First-principles data

compound  space group  system  theory  remark  result  lab value
Be2CdSSe2  Cmc21  on the lattice of Be2ZnSSe2  GGA-PBEsol  -  lowest optical phonon at the zone centre (negative if imaginary) 57.77 cm⁻¹  -
SrPdCu2  #166  -  GGA-PBEsol  -  elastic constant C33 91.39 GPa; elastic constant C44 12.13 GPa; Drude plasma energy (mean over directions) 5.488 eV; Drude plasma energy (in the basal plane) 6.159 eV; Drude plasma energy (along c) 3.807 eV; resistivity times mean free path, ρλ (mean over directions) 12.50 10⁻¹⁶ Ω m²  -
CaMg3Ta2N6  #12  -  r²SCAN  -  r2SCAN gap without the coupling 1.17 eV  -
MnCo5Ga2  I4/mmm  (100) surface, 8.0 Å film  HSE  -  net magnetic moment 1.52 μB per atom  -
Cmcm Ta3N5(001) covered by P-3m1 MgBr2(0001)  -  -  r²SCAN+rVV10  -  work of separation 0.302 J/m²; shortest distance across 3.12 Å; interface dipole -0.648 eV  -
ordered Cd0.5Zn0.5S  #115  sulfur self-interstitial (S_i)  r²SCAN with HSE06 band edges  -  zero phonon line (electron capture at charge +1) 2.02 eV; relaxation energy (electron capture at charge +1) 0.40 eV; mean phonon energy (electron capture at charge +1) 39 meV; lower bound on the Huang Rhys factor (electron capture at charge +1) 10.1; classical barrier to nonradiative capture (electron capture at charge +1) 1.68 eV; emission peak if radiative (electron capture at charge +1) 1.63 eV  -
Mg4RuIrSi2  #187  Ru-99 Mossbauer data  r²SCAN  -  isomer shift against Ru metal (Ru) -0.18 mm/s; quadrupole coupling (Ru) -0.76 mm/s; field gradient Vzz (Ru) -9.75 ×10²¹ V/m²; field gradient's asymmetry (Ru) 0.00  -
Ca8Y  #139  -  r²SCAN  -  bulk modulus 20 GPa  -
SrCa2F6  #162  -  GGA-PBEsol  -  bulk modulus 55 GPa  -
melilite-type Ba2CoGe2O7(110) slab  -  -  r²SCAN  -  surface energy 0.96 J/m²  -
LaRu2GeSi  #107  -  r²SCAN  metallic, and in good metals electrons carry most of the heat  electronic thermal conductivity by Wiedemann Franz at 300 K 40 W/(m K); bulk over shear modulus 1.72; longitudinal sound speed 5.26 km/s; transverse sound speed 3.01 km/s; mean sound speed 3.35 km/s; Debye temperature 378 K; minimum lattice thermal conductivity 0.90 W/(m K)  -
Ti4Rh2N  #227  -  r²SCAN  -  states at the Fermi level 1.03 per eV per atom  -
Ca4CrN4  P-1  -  HSE  -  calculated least direct gap 1.69 eV  -
FeB4  #194  -  r²SCAN  -  density of states within about 0.2 eV of the Fermi level 0.277 states/eV per atom; spin polarisation near the Fermi level -31.66 %; largest spin moment on one atom 1.329 μB  -
gamma-CsPbCl3  -  -  r²SCAN+rVV10  -  band centre from the valence band top (filled shells, Cl 3p) -2.58 eV  -
Y2Pt4AuGe3  #115  -  r²SCAN  -  interband ε2 (3 eV) 12; interband ε2 (5 eV) 7.8  -
LuPtAl  #62  -  r²SCAN  -  nearest neighbours (Pt–Al) 2.57 Å; nearest neighbours (Lu–Pt) 2.81 Å  -
I-42d AgAlTe2(101) covered by P2_1/c MoO2(10-1)  -  -  r²SCAN+rVV10  this method failed a lab check: work of separation  work of separation 1.08 J/m²  -
Pnnm CaBr2(100) on Fd-3m ZnAl2S4(100)  -  -  r²SCAN+rVV10 with HSE06 band edges  -  valence offset (film less substrate) -0.67 eV; conduction offset (film less substrate) 1.80 eV  -
Ti3NbAl2N2  #156  -  r²SCAN  -  shear modulus 122 GPa; Young's modulus 297 GPa; Poisson ratio 0.22; density 4.96 g/cm³; hydrostatic bulk modulus 176 GPa; universal anisotropy index 0.07  -
UNTe  #129  -  r²SCAN  -  volume 21.9 Å³ per atom  volume = 19.16 Å³/atom (diffraction)
B3C3N2  #187  neutral vacancy on the nitrogen sublattice (V_N)  r²SCAN  -  change of the net moment by a vacancy 0.00 μB  -
HfNb2As  #63  -  r²SCAN  -  electrons per atom (filled shells, As 4p) 3.6; band centre from the Fermi level (filled shells, As 4p) -4.64 eV  -
RhSi on F-terminated diamond(111)  -  -  r²SCAN with HSE06 band edges  this method failed its lab check  electron barrier 1.23 eV; hole barrier 4.07 eV  -
KNaNbF6  #15  -  r²SCAN  -  field gradient Vzz (K) -0.51 ×10²¹ V/m²; field gradient's asymmetry (K) 0.34; quadrupole coupling size (K) 0.746 MHz; highest NQR line (K) 0.380 MHz; field gradient Vzz (Na) 0.42 ×10²¹ V/m²; field gradient's asymmetry (Na) 0.02  -
As42Se58 glass  -  -  r²SCAN+rVV10  a learned potential made the glass  mean Born charge (As) 1.62 e; mean Born charge (Se) -1.17 e  -
Mg2RhIrO8  #65  evaluated at temperature T = 600 K  r²SCAN  -  median free path (heat carriers) 22 nm; median speed (heat carriers) 3.5 km/s; median lifetime (heat carriers) 5.4 ps  -
SnBi  #12  -  r²SCAN+rVV10  -  nearest neighbours (Sn–Sn) 3.08 Å; nearest neighbours (Sn–Bi) 3.14 Å  -
Cu2CoO3  #59  evaluated at temperature T = 300 K  r²SCAN+U  -  median speed (heat carriers along the best direction) 2.7 km/s; median lifetime (heat carriers along the best direction) 6.6 ps  -
CdI2-type VI2  #164  -  r²SCAN+D3(BJ)  -  lowest optical phonon at the zone centre (negative if imaginary) 90.49 cm⁻¹  -
Sc5Si3  #193  -  r²SCAN  -  width of the hyperbolic range of photon energy 0.00 eV; chroma C* 5; lightness L* 77; redness a* -2; yellowness b* 5; least plasma energy over polarisations 1.79 eV  -
YAuZnGa2  #119  -  r²SCAN  -  states at the Fermi level 0.33 per eV per atom  -